Simulation summary

PtxAg1−xS (x = 0.933) in No. 131, randomly mixed alloy by r2SCAN → cell volume per atom 18.9 A^3/atom
MnNi in No. 123 by r2SCAN+rVV10 → net spin moment 2.40 Bohr magnetons per atom
TaFe4Ni15 in P4/mmm by r2SCAN → cell volume per atom 11.1 A^3/atom
KYCu2P2 in P-3m1 by r2SCAN → real part of the dielectric constant at a wavelength of 633 nm 13, imaginary part of the dielectric function at 633 nm 16
amorphous Si65La35 oxynitride with 65% N by r2SCAN+rVV10 (remark: a learned potential made the glass; this method failed its lab check; its conductivities tend to be low) → Allen-Feldman thermal conductivity at 600 K 0.879 W/(m K)
Y3Pt7Ag2 in No. 166 by r2SCAN → ε_2^inter(3 eV) 11, ε_2^inter(5 eV) 5.9
V2O4F in No. 9 by r2SCAN+U → cell volume per atom 14.2 A^3/atom
C7H10O5 in No. 1 by rVV10 → cell volume per atom 8.3 A^3/atom [observed: volume 8.71 Å³/atom (100 K, diffraction)]
AgInTeS4 in Imma by r2SCAN → splitting of the top two valence bands 0.00 eV
BaAg2SnTe3S in P1 by r2SCAN + SOC → bandgap (r2SCAN, SOC included) 0.37 eV
K2NdP5O15(11-1) surface in No. 9 by r2SCAN → surface energy per unit area 0.70 J/m²
amorphous zinc germanium silicon indium oxide (Zn0.42Ge0.3Si0.2In0.08O1.54) by r2SCAN+rVV10 (remark: a learned potential made the glass) → density 4.51 g/cc
Sr3As4 in No. 43 by HSE06 + SOC → intrinsic σ/τ along the a axis at 600 K 0.00016 ×10¹⁸ per Ω m s, intrinsic σ/τ along the a axis at 900 K 0.011 ×10¹⁸ per Ω m s, intrinsic σ/τ along b at 600 K 0.00012 ×10¹⁸ per Ω m s, intrinsic σ/τ along b at 900 K 0.0087 ×10¹⁸ per Ω m s, relaxation-time-normalized electrical conductivity of the undoped crystal parallel to the c axis at 600 K 0.00016 ×10¹⁸ per Ω m s, relaxation-time-normalized electrical conductivity of the undoped crystal parallel to the c axis at 900 K 0.012 ×10¹⁸ per Ω m s
amorphous silicon potassium magnesium oxide (Si0.61K0.3Mg0.09O1.46) by r2SCAN+rVV10 (remark: a learned potential made the glass; the cells have voids) → density 2.30 g/cc
Ti2CrN in No. 194 by optPBE-vdW → net spin moment 0.51 Bohr magnetons per atom
CuV3(PO4)4 in No. 6 by HSE06 → calculated smallest direct gap 1.80 eV
BeZn4S5 in No. 119, +2.4% biaxial strain in the (001) plane by AM05 → strain energy E_s 6.403 meV per atom, average of the two in-plane principal stresses (tension taken as positive) 2.322 GPa
rock-salt EuTe by r2SCAN+rVV10 → real part of the dielectric constant at a wavelength of 633 nm 6.3, imaginary part of the dielectric function at 633 nm 2.0
SiC, Cu_i migration, 3C, singly positive by RPA+ on HSE06's orbitals (remark: this method missed its lab check) → ΔE_m for three-dimensional migration 1.71 eV
MnFeSn2 in No. 225 by HSE06 → net spin moment 1.79 Bohr magnetons per atom
C34H20N2O8 in No. 2 by r2SCAN+rVV10 → minimum hydrogen–oxygen bond distance d_min 1.02 Å, minimum carbon–hydrogen bond distance d_min 1.08 Å, minimum carbon–oxygen bond distance d_min 1.21 Å, d_NN(C–C) 1.37 Å, minimum carbon–nitrogen bond distance d_min 1.39 Å
(NH4)3Al2(PO4)3 in No. 15 by r2SCAN → conduction-band effective mass at 10° from [10−1] 0.54 m_e, effective electron mass m*_e (⊥ to that direction) 0.49 m_e
AgCu2Al4 in No. 65 by PBEsol → cell volume per atom 15.1 A^3/atom
AlGeTe in No. 166 by r2SCAN+rVV10 → energy above hull (E_hull) 0.0 meV per atom, cohesive energy (E_coh) 3.77 eV per atom, density 4.47 g/cc, E_form (SOC) -0.325 eV per atom